Q: What does r2SCAN+U give for Mn$_{2}$F$_{7}$ [Cmmm]?
A: The density ρ is 3.55 g cm⁻³ and the ΔE vs. competing phases is 12 meV per atom.

Q: What does r2SCAN+rVV10 give for YZrSb [P4/nmm]?
A: The total spin moment (SOC included) is 0.51 μB per formula unit.

Task: estimate the r²SCAN result for SmPS [Pnma].
Answer: one-dimensional r.m.s. amplitude of vibration of samarium atoms at 0 K 0.033 angstrom, one-dimensional r.m.s. amplitude of vibration of phosphorus atoms at 0 K 0.050 angstrom and one-dimensional r.m.s. amplitude of vibration of sulfur atoms at 0 K 0.048 angstrom

Q: What does SevenNet-0 (machine-learned potential) give for the Tl$_\text{In}$ defect in Mg$_{6}$InSn [P4/mmm] (substituted fraction x = 1/8)?
A: The energy of substitution is 0.2 eV.

Q: What does r2SCAN + SOC give for electron transport in defect chalcopyrite zinc selenogallate?
A: The maximum PF/τ at room temperature with a Seebeck coefficient of at least 100 μV/K in magnitude is 1.6 ×10¹⁰ W/(m K² s) and the maximum PF/τ at 600 K with a Seebeck coefficient of at least 100 μV/K in magnitude is 4.5 ×10¹⁰ W/(m K² s).

Q: What does r2SCAN+rVV10 give for Sr2CaTe3 [P-3m1]?
A: The electron band mass is 0.36 m_0.

Q: What does r²SCAN give for a Ti$_{3}$SiN(130) slab [Cmcm] (terminated by Si over Ti)?
A: The specific surface energy is 1.9 J m⁻².

Task: estimate the r2SCAN+U result for Sr$_{2}$La$_{2}$Cr$_{3}$MoO$_{12}$ [C2/m].
Answer: La 5d electron count per atom (filled states) 1.1, occupied La 5d band centre relative to the VBM -3.95 eV, La 4f electron count per atom (filled states) 0.2, occupied La 4f band centre relative to the VBM -2.99 eV, Cr 3d electron count per atom (filled states) 4.1 and occupied Cr 3d band centre relative to the VBM -2.82 eV

Q: What does HSE06 + SOC give for hole transport in double perovskite strontium aluminum tantalate [Fm-3m]?
A: The thermoelectric power (TEP) at room temperature with doping of 1e+18 per cubic centimetre is 708 μV/K, the thermoelectric power (TEP) at room temperature with doping of 1e+19 per cubic centimetre is 510 μV/K, the thermoelectric power (TEP) at room temperature with doping of 1e+20 per cubic centimetre is 315 μV/K and the thermoelectric power (TEP) at room temperature with doping of 1e+21 per cubic centimetre is 141 μV/K.

Task: estimate the r2SCAN+rVV10 result for Ba4Te3Br2 [C2/m].
Answer: energy above hull (E$_{hull}$) 90 meV per atom, cohesive energy E$_{c}$ 4.32 eV atom⁻¹, density ρ 4.38 g cm⁻³ and formation energy with SOC -2.166 eV atom⁻¹

Task: estimate the r²SCAN result for TlHgO(PO4) [C2/c].
Answer: EFG asymmetry parameter η at the Tl site 0.34, electric field gradient V$_{zz}$ at P 1.56 ×10²¹ V/m² and EFG asymmetry parameter η at the P site 0.17

Q: What does HSE06 give for In$_{4}$CrBr$_{7}$ [C2/m]?
A: The size of the largest magnetic moment inside any chromium atomic sphere is 3.29 μ_B.

Q: What does r2SCAN+rVV10 give for C10H18N8NiO2 [P-1]?
A: The elastic stiffness constant C$_{44}$ is 7.9 GPa, the elastic stiffness constant C$_{55}$ is 10.6 GPa, the elastic stiffness constant C$_{66}$ is 18.8 GPa, the elastic stiffness constant C$_{14}$ is 3.2 GPa, the elastic stiffness constant C$_{15}$ is -10.8 GPa and the elastic stiffness constant C$_{16}$ is -3.0 GPa.

Q: What does r2SCAN+rVV10 give for C₄H₁₀DyN₃O₁₂ [P1̄, triclinic]?
A: The Dy 5d electron count per atom (filled states) is 1.2, the occupied Dy 5d band centre relative to the VBM is -4.40 eV, the C 2p electron count per atom (filled states) is 2.3, the occupied C 2p band centre relative to the VBM is -5.51 eV, the O 2p electron count per atom (filled states) is 4.6 and the occupied O 2p band centre relative to the VBM is -3.38 eV.

Task: estimate the r2SCAN+rVV10 result for InPuOTe2 [P4/nmm].
Answer: N(E$_{F}$) with SOC 0.68 per eV per atom

Q: What does r2SCAN+rVV10 give for P63/mmc Tc(10-10) on C2/c LiTa3O8(010) (remark: this method failed a lab check: work of separation)?
A: The interfacial work of separation is 1.96 J m⁻².

Task: estimate the G0W0+BSE result for CSe$_{2}$ (carbon diselenide) [Cmce].
Answer: E$_{b}$ (lowest direct exciton) 2.086 eV, lowest dipole-allowed exciton energy 4.144 eV and refractive index at 589 nm including excitonic effects 1.962

Task: estimate the r²SCAN result for TiIr$_{2}$Pd [P4/mmm].
Answer: Ti-3d N(E$_{F}$) per eV per Ti atom 0.25, Ir-5d N(E$_{F}$) per eV per Ir atom 0.61 and Pd-4d N(E$_{F}$) per eV per Pd atom 0.26

In the lab, Na (Im-3m) shows a mean surface energy of 0.234 J/m² (estimated from the liquid's surface energy at the melting point).
Task: estimate the r²SCAN result for a bcc elemental sodium(211) slab (terminated by Na over Na).
Answer: specific surface energy 0.3 J m⁻²

Q: What does rev-vdW-DF2 give for TaTi4S6Se4 [P3m1]?
A: The electronic DOS in a window of about ±0.4 eV centered on the Fermi energy is 0.369 states/eV per atom.

Task: estimate the HSE06 result for Y21Se12Cl2 [P-1] (middle pair) (remark: doubtful: it includes the strain energy of another functional's geometry).
Answer: defect–defect interaction energy (negative if attractive) 0.107 eV

Q: What does HSE06 give for the Mn$_\text{As}$[0] defect in RbMnAs [P4/nmm] (supercell of 24 atoms) (remark: doubtful: this method may have relaxed the cell to another structure than the given one)?
A: The electronic DOS in a window of about ±0.4 eV centered on the Fermi energy is 0.207 states/eV per atom, the degree of spin polarisation around E$_{F}$ is 2.02 %, the net spin magnetisation per cell is 4.002 μ_B and the max. atomic spin moment m$_{s}$ is 4.106 μ_B.

Q: What does r2SCAN with HSE06 band edges give for the As$_\text{i}$ defect in luzonite Ga$_{0.75}$Al$_{0.25}$As [P-43m] (optimal growth conditions for forming the defect)?
A: The ΔE$_{f}$(q = +3) with the Fermi energy at the VBM is 3.25 eV, the ΔE$_{f}$(q = +2) with the Fermi energy at the VBM is 3.07 eV, the ΔE$_{f}$(q = +1) with the Fermi energy at the VBM is 2.87 eV, the ΔE$_{f}$(q = 0) with the Fermi energy at the VBM is 3.77 eV and the ΔE$_{f}$(q = -1) with the Fermi energy at the VBM is 4.70 eV.

Q: What does GLLB-SC give for ScGa$_{3}$S$_{6}$ [R3]?
A: The calculated difference between the direct and fundamental band gaps (GLLB-SC) is 0.18 eV.